{"compound": "rhombohedral ordered Si0.5Ge0.125Sn0.375", "space_group": "R3m", "system": "+2% isotropic strain within the (0001) plane", "method": "r²SCAN", "softest optical mode frequency at q = 0 (negative if unstable) [cm^-1]": 38.94}
{"compound": "cubic HfSi5N8", "space_group": "F-43m", "method": "GFN1-xTB (tight binding)", "softest optical mode frequency at q = 0 (negative if unstable) [cm^-1]": 148.0}
{"compound": "tetragonal LaRu2Si2N", "space_group": "I4/mmm", "method": "HSE12s", "softest optical mode frequency at q = 0 (negative if unstable) [cm^-1]": 58.91}
{"compound": "hexagonal VCrIr3Ni3", "space_group": "P-6m2", "method": "r²SCAN", "softest optical mode frequency at q = 0 (negative if unstable) [cm^-1]": 98.57}
{"compound": "AuPS2", "space_group": "Pm", "system": "+2% biaxial strain in the (100) plane", "method": "r2SCAN+D3(BJ)", "softest optical mode frequency at q = 0 (negative if unstable) [cm^-1]": 104.9}
{"compound": "orthorhombic ScHf4Ti", "space_group": "Amm2", "system": "+2.4% isotropic strain within the (100) plane", "method": "r²SCAN", "softest optical mode frequency at q = 0 (negative if unstable) [cm^-1]": 93.60}
{"compound": "rhombohedral Mg2In3GaO8", "space_group": "R-3m", "method": "SevenNet-0 (machine-learned potential)", "softest optical mode frequency at q = 0 (negative if unstable) [cm^-1]": 76.20}
{"compound": "tetragonal NaCuGaBO4", "space_group": "I-4", "system": "in the unit cell of CuAgGaBO4", "method": "GGA-PBEsol", "softest optical mode frequency at q = 0 (negative if unstable) [cm^-1]": 46.62}
{"compound": "K6S2Se", "space_group": "I4/mmm", "method": "GGA-PBEsol", "softest optical mode frequency at q = 0 (negative if unstable) [cm^-1]": 56.09, "⟨ε∞⟩": 3.233, "average κL at room temperature [W/mK]": 2.174, "phonon thermal conductivity perpendicular to the c-axis at room temperature [W/mK]": 2.420, "c-axis κ_lat at room temperature [W/mK]": 1.683, "average lattice thermal conductivity of the isotopically pure crystal at room temperature [W/mK]": 2.186}
{"compound": "monoclinic Na2HOCl", "space_group": "P2_1/m", "method": "r²SCAN", "softest optical mode frequency at q = 0 (negative if unstable) [cm^-1]": 72.97, "⟨ε∞⟩": 2.345, "directionally averaged long-wavelength refractive index": 1.531}
{"compound": "cubic FrAlO2", "space_group": "Fd-3m", "method": "HSE06", "softest optical mode frequency at q = 0 (negative if unstable) [cm^-1]": 86.37}
{"compound": "rhombohedral ordered Zn0.8Hg0.2Te", "space_group": "R3m", "system": "in the unit cell of Cd4HgTe5", "method": "r²SCAN", "softest optical mode frequency at q = 0 (negative if unstable) [cm^-1]": 22.79}
{"compound": "tetragonal CaMg2Hg2", "space_group": "I4/mmm", "method": "r²SCAN", "softest optical mode frequency at q = 0 (negative if unstable) [cm^-1]": 51.04}
{"compound": "rhombohedral BaPdSi2", "space_group": "R-3m", "method": "PET-OMAD-S (machine-learned potential)", "softest optical mode frequency at q = 0 (negative if unstable) [cm^-1]": 97.22}
{"compound": "orthorhombic BNT", "space_group": "Imm2", "method": "GGA-PBEsol", "remark": "doubtful: two programs disagree under PBEsol", "softest optical mode frequency at q = 0 (negative if unstable) [cm^-1]": -76.75}
{"compound": "alpha-dilithium oxide", "measured": "electronic permittivity 2.68 (infrared reflectivity), refractive index 1.644 (cubic, at 589 nm, 298 K)", "method": "r²SCAN", "softest optical mode frequency at q = 0 (negative if unstable) [cm^-1]": 459.3, "⟨ε∞⟩": 2.736, "directionally averaged long-wavelength refractive index": 1.654, "ne − no": 0.000}
{"compound": "tetragonal Cs5CuO2Te", "space_group": "P4/mmm", "system": "under an applied pressure of 1.5 GPa", "method": "r2SCAN+D3(BJ)-ATM", "softest optical mode frequency at q = 0 (negative if unstable) [cm^-1]": 33.28}
{"compound": "tetragonal Ni2C", "space_group": "I4/mcm", "system": "under an applied pressure of 8 GPa", "method": "GGA-PBEsol", "softest optical mode frequency at q = 0 (negative if unstable) [cm^-1]": -114.2}
{"compound": "orthorhombic black elemental phosphorus", "system": "applied [100]–[001] shear of +4.5%", "method": "HSE06+D3(BJ)", "softest optical mode frequency at q = 0 (negative if unstable) [cm^-1]": 66.14}
{"compound": "orthorhombic zirconium monogermanide", "space_group": "Cmcm", "system": "-1.5% isotropic strain within the (001) plane", "method": "LDA", "softest optical mode frequency at q = 0 (negative if unstable) [cm^-1]": 109.4}
{"compound": "tetragonal Ca2MgNBi", "space_group": "P4/mmm", "method": "WC", "softest optical mode frequency at q = 0 (negative if unstable) [cm^-1]": 84.19}
{"compound": "cubic ordered Sc0.75Al0.25N", "space_group": "Pm-3m", "system": "under an applied pressure of 6 GPa", "method": "GGA-PBEsol", "softest optical mode frequency at q = 0 (negative if unstable) [cm^-1]": 100.4}
{"compound": "SrCa3S4", "space_group": "P4/mmm", "system": "+0.75% uniaxial strain along [110]", "method": "vdW-DF2", "softest optical mode frequency at q = 0 (negative if unstable) [cm^-1]": 70.60}
{"compound": "tetragonal HfCo3Zn2", "space_group": "P4/mmm", "method": "PET-OMat-S (machine-learned potential)", "softest optical mode frequency at q = 0 (negative if unstable) [cm^-1]": 95.02}